Br4Cu2KLi(001) in No. 23, slab thickness = 8.3 Å; HSE; calculated minimum direct band gap 3.846 eV
Cd4Mg2S3Se3 in No. 156, +1% equibiaxial strain in (0001); HSE; calculated minimum direct band gap 2.068 eV
β-Li3O4Ta, uniaxial strain ∥ [001]: +2%; HSE; calculated minimum direct band gap 6.295 eV; strain-induced change in total energy 1.569 meV per atom; σ_uniaxial (tensile > 0) 2.706 GPa [experimental value: unstrained Li3O4Ta (C2/c): smallest direct gap 4.85 eV (diffuse reflectance)]
Al5As2In3P6 in No. 160; HSE; calculated minimum direct band gap 1.755 eV
BiCd2O6Sb in No. 148; evGW@r2SCAN; calculated minimum direct band gap 3.475 eV; median optical excitation energy 8.251 eV
COTe in No. 160; DSH; calculated minimum direct band gap 5.694 eV
BaF6Sn in No. 225; PBEsol+D3; calculated minimum direct band gap 5.480 eV
GePtZr in No. 216, external pressure of 1.5 GPa; r²SCAN; calculated minimum direct band gap 2.169 eV
S in P21/c, at 4 GPa; B1WC; calculated minimum direct band gap 3.108 eV
F4Si in No. 15; B3LYP; calculated minimum direct band gap 10.52 eV
Mg2SeTe in No. 122; PBE0; calculated minimum direct band gap 3.843 eV